zinc-blende GaP (space group F-43m), at 8 GPa / GW (G₀W₀@PBE) / calculated Eg^dir 3.386 eV [expt.: GaP (F-43m) at ambient pressure: smallest direct gap 2.78 eV (298 K, at zone centre)]
red copper oxide (space group Pn-3m), at 20 GPa / HSE06 / calculated Eg^dir 1.945 eV [expt.: Cu2O (Pn-3m) at ambient pressure: band gap 2.2 eV (0 K)]
Ga2AlSb3 (space group I-4m2) / HSE06@PBE / calculated Eg^dir 1.024 eV
caesium auride (space group Pm-3m) / RPBE / calculated Eg^dir 1.427 eV
zinc-blende boron monophosphide (space group F-43m), +1.6% uniaxial strain along [001] / PBE0@PBE / calculated Eg^dir 4.865 eV [expt.: BP (F-43m): smallest direct gap 4.25 eV (film, photo- and electroreflectance)]
rhombohedral lanthanum oxide fluoride / PBEsol / calculated Eg^dir 4.260 eV
ordered In0.5Ga0.5N (space group P3m1) / LDA / calculated Eg^dir 0.449 eV [expt.: In0.5Ga0.5N (alloy, wurtzite, P63mc): band gap 1.75 eV (film, 295 K, optical absorption)]
rock-salt sodium iodide / PBE+D3(BJ) / calculated Eg^dir 3.564 eV [expt.: band gap 5.8 eV]